Simulation summary

Compound & Space group & Case & Theory & Remark & Result & experimental value \\
\hline
Heusler MnFe$_2$Si & - & +0.75% uniaxial strain along [001] & r2SCAN meta-GGA & - & mean atomic volume 11 A^3/atom & unstrained MnFe2Si (Fm-3m): volume = 10.92 Å³/atom (diffraction) \\
Sr$_4$Ag & Fdd2 & (0 1 0)-oriented surface, 11.3 Å film & r2SCAN meta-GGA & doubtful: it includes the strain energy of another functional's geometry & surface energy 0.5 J/m^2 & - \\
hexagonal manganese monoantimonide & - & - & r2SCAN meta-GGA & - & magnetization M 1.9 Bohr magnetons per atom & saturation moment per atom = 1.75 μB (NiAs type, extrapolated to 0 K) \\
KMo$_3$Te$_3$ & P6$_3$/m & (10-10)-oriented surface, terminated by Te over K, Te and Mo & r²SCAN+rVV10 & - & direction-averaged surface stress (tensile positive) 0.2 N/m & - \\
Na$_2$PrErTe$_4$ & P2/m & - & r²SCAN+rVV10 & - & electron density-of-states effective mass 0.91 m_e; conduction-band effective DOS at 300 K 2.2e+19 per cm³; energy of the next conduction band above the lowest one 0.03 eV; effective mass of holes 0.56 m_e; valence-band density-of-states effective mass 0.96 m_e; VB effective density of states at 300 K 2.4e+19 per cm³ & - \\
C26H28CoN6O8 & P-1 & - & HSE06 hybrid DFT & - & computed direct gap E$_g$^dir 3.31 eV & - \\
sodium lutetium sulfide & R-3m & fluorine incorporated on the sulfur sublattice (F$_{S}$) & r²SCAN with HSE06 band edges & further charges may be stable & donor level (+1/0) above E$_v$ 3.23 eV; donor level (+1/0) below E$_c$ 0.05 eV & - \\
MgGa2Se3Te & P1 & - & DFT (PBEsol) & - & static dielectric constant 10 & - \\
NbMoSe$_3$Te & P3m1 & - & rSCAN & doubtful: a missing or small moment may come from starting with too little spin, or none & magnetization M 0.0 Bohr magnetons per atom & - \\
ScIn$_2$F$_6$ & P-1 & - & r2SCAN meta-GGA & metallic, and in good metals electrons carry most of the heat & B/G 1.67; longitudinal elastic wave velocity (v$_l$) 3.78 km s⁻¹; speed of sound (transverse waves) 2.18 km s⁻¹; average acoustic velocity 2.42 km s⁻¹; θ$_{Debye}$ 289 K; κ$_{min}$ 0.73 W/mK & - \\
tetraindium triselenide & Pnnm & - & HSE06 hybrid DFT & - & largest In–ligand distance in the first coordination shell 3.578 Å & - \\
Ag2AuCu & P4/mmm & - & DFT (PBEsol) & - & direction-averaged resistivity scaling figure of merit (ρ$_{0λ}$) 8.462 10⁻¹⁶ Ω m²; ab-plane ρ × λ 8.133 10⁻¹⁶ Ω m²; ρλ product along [001] 9.206 10⁻¹⁶ Ω m²; isotropic Poisson ratio (VRH) 0.380; longitudinal wave velocity of the polycrystalline aggregate 3.877 km s⁻¹; transverse sound velocity v$_t$ of the polycrystalline aggregate 1.709 km s⁻¹ & - \\